DFT results

HSE gives titanite-type CaAlSiO4F a theoretical E_gap of 7.3 eV.
HSE predicts that GaNb3O9 (C2/c) has a theoretical E_gap of 4.9 eV.
r2SCAN+rVV10 gives In4PbBi3 (I4/mcm) a theoretical E_gap of 0.0 eV.
evGW0@r2SCAN gives N (R-3c) (strained +2.4% in shear between [1-100] and [11-20]) a theoretical E_gap of 14.2 eV. In experiments on N2 (Pa-3), the optical gap is 8.5 eV (film, 6 K, VUV absorption).
LDA gives Y4CuIn(010) surface (P21/m) (thickness t = 10.4 Å) a theoretical E_gap of 0.0 eV.
AM05 predicts that Mg4Zn4Se7Te (P3m1) has a theoretical E_gap of 0.7 eV.
GGA-PBEsol gives BaSr2Pb3S6 (C2/m) a theoretical E_gap of 1.7 eV.
vdW-DF3-opt2 predicts that Cd3HgS2Se2 (R3m) (+1.6% biaxial strain in the (11-20) plane) has a theoretical E_gap of 0.0 eV.
GW (G0W0@PBEsol) gives ScNbO4 (I41/a) a theoretical E_gap of 5.0 eV. As measured, ScNbO4 (P2/c) has an optical gap of 4.8 eV (from a fit with excitons, not a Tauc plot, at room temperature, by diffuse reflectance, on a powder).
HSE predicts that WAl5 (R32) (+1% (10-10) biaxial strain) has a theoretical E_gap of 0.0 eV.
r²SCAN gives RbCaH3 (Pm-3m) a theoretical E_gap of 3.8 eV.
HSE predicts that Y3NiZn2Al3 (P-62m) (+1% uniaxial strain parallel to [0001]) has a theoretical E_gap of 0.0 eV.